In the laboratory, K2NaMoF6 (Fm-3m, Z = 4, powder, X-ray diffraction) shows a unit cell volume of 614.1 Å³.
In the laboratory, PbMoO4 (scheelite type, I41/a, Z = 4) shows a unit cell volume of 357.1 Å³.
In the laboratory, GdSiRu (P4/nmm, 6 atoms per cell, diffraction) shows a unit cell volume of 114.7 Å³.
In the laboratory, C8H24Cl2CuN4O8 (P-1, 47 atoms per cell, 297 K, diffraction) shows a unit cell volume of 436.7 Å³.
In the laboratory, PtTe (NiAs type (B8), P63/mmc, Z = 2) shows a unit cell volume of 81.04 Å³.
According to lab measurements, PrPt5 (CaCu5 type, P6/mmm, Z = 1, approximate value) has a unit cell volume of 108.8 Å³.
According to lab measurements, Sc2GaB2Rh5 (P4/mbm, 20 atoms per cell, diffraction) has a unit cell volume of 261.1 Å³.
In the laboratory, As2PbS4 (Pnma, Z = 4, diffraction) shows a unit cell volume of 648.6 Å³.
In the laboratory, La3Al2I2 (C2/m, Z = 4, diffraction) shows a unit cell volume of 897 Å³.
In the laboratory, CsNa2H3S3O12 (P213, 84 atoms per cell, diffraction) shows a unit cell volume of 1180 Å³.
According to lab measurements, RbCa2Nb3O10 (Dion-Jacobson, P4/mmm, Z = 1) has a unit cell volume of 222 Å³.
In the laboratory, Cs2KLaF6 (cubic elpasolite, Fm-3m, Z = 4) shows a unit cell volume of 898.6 Å³.